amorphous In53Ge28Ga19 oxide
functional: r2SCAN+rVV10
remark: a learned potential made the glass
lattice vibrational entropy at 300 K: 2.48 k_B per atom
phonon zero-point energy: 68.2 meV per atom

Mg₇Zn₃ in C2/m, #12
functional: DFT (r2SCAN)
distance to the convex hull: 37 meV per atom
cohesive energy: 1.68 eV atom⁻¹
total DOS at the Fermi energy: 0.34 per eV per atom
bare electronic specific heat coefficient γ: 7.9 mJ/(mol K²)
theoretical density: 3.12 g/cm^3
measured: Mg7Zn3 (amorphous): density 2.92 g/cm³

AgGaPdPt in P4mm, #99
functional: PBEsol+DMFT
Sommerfeld coefficient: 2.512 mJ/(mol K²)

ε-H₂Zr
functional: PET-OMAD-S (machine-learned potential)
directionally averaged linear coefficient of thermal expansion (CTE) at 300 K: 10.68 ×10⁻⁶ K⁻¹
overall Grueneisen parameter (T = 300 K): 2.145
heat capacity at constant pressure (300 K): 30.90 J/(mol K)
entropy at 298.15 K: 35.04 J/(mol K)
measured: linear thermal expansion coefficient 9.3 10⁻⁶/K (polycrystal, 297 to 573 K, X-ray diffraction), heat capacity 31 J/(mol K) (single crystal, 298 K), standard entropy 35 J/(mol K) (single crystal, 298 K)

NaNbO₂ in P6₃/mmc, #194
functional: DFT (PBEsol)
entropy at 298.15 K: 67.84 J/(mol K)

LiPdH in P4/mmm
functional: DFT (r2SCAN)
distance to the convex hull: 17 meV per atom
cohesive energy: 3.07 eV atom⁻¹
total DOS at the Fermi energy: 0.14 per eV per atom
bare electronic specific heat coefficient γ: 0.99 mJ/(mol K²)
theoretical density: 6.27 g/cm^3

CoIr in P3m1, #156
functional: PBEsol+DMFT
Sommerfeld coefficient: 19.994 mJ/(mol K²)

Ta2Co12AlGa in I4/mmm
functional: PBEsol+DMFT
Sommerfeld coefficient: 119.95 mJ/(mol K²)

K2IrOs3O12 in C2
functional: DFT (r2SCAN)
distance to the convex hull: 39 meV per atom
cohesive energy: 4.99 eV atom⁻¹
total DOS at the Fermi energy: 0.33 per eV per atom
bare electronic specific heat coefficient γ: 13.9 mJ/(mol K²)
theoretical density: 6.68 g/cm^3
ΔH_f (incl. SOC): -1.268 eV atom⁻¹

SrZrP2 in R-3m
functional: DFT (r2SCAN)
distance to the convex hull: 0.0 meV per atom
cohesive energy: 5.00 eV atom⁻¹
total DOS at the Fermi energy: 0.10 per eV per atom
bare electronic specific heat coefficient γ: 0.92 mJ/(mol K²)
theoretical density: 4.32 g/cm^3

As₄FeIr₃Rb₂ in C222, #21
functional: PBEsol+DMFT
Sommerfeld coefficient: 5.11 mJ/(mol K²)

As₂MnSr in P4/nmm, #129
functional: DFT (r2SCAN)
distance to the convex hull: 35 meV per atom
cohesive energy: 3.60 eV atom⁻¹
total DOS at the Fermi energy: 0.17 per eV per atom
bare electronic specific heat coefficient γ: 1.60 mJ/(mol K²)
theoretical density: 5.24 g/cm^3

Al₃F₁₂NaRb₂ in P2₁/m, #11
functional: DFT (r2SCAN)
heat capacity at constant volume (50 K): 79 J/(mol K)
heat capacity at constant volume (100 K): 171 J/(mol K)
heat capacity at constant volume (200 K): 297 J/(mol K)
heat capacity at constant volume (298 K): 360 J/(mol K)
heat capacity at constant volume (600 K): 421 J/(mol K)
heat capacity at constant volume (1000 K): 439 J/(mol K)

As₂NiW in P6₃/mmc, #194, keeping the NiWP₂ lattice
functional: PBEsol+DMFT
Sommerfeld coefficient: 2.348 mJ/(mol K²)

Ca2NiRhGe4 in Amm2
functional: DFT (r2SCAN)
distance to the convex hull: 67 meV per atom
cohesive energy: 4.32 eV atom⁻¹
total DOS at the Fermi energy: 0.37 per eV per atom
bare electronic specific heat coefficient γ: 7.04 mJ/(mol K²)
theoretical density: 5.99 g/cm^3

Co₄PtRh₃ in R3m, #160
functional: PBEsol+DMFT
Sommerfeld coefficient: 101.92 mJ/(mol K²)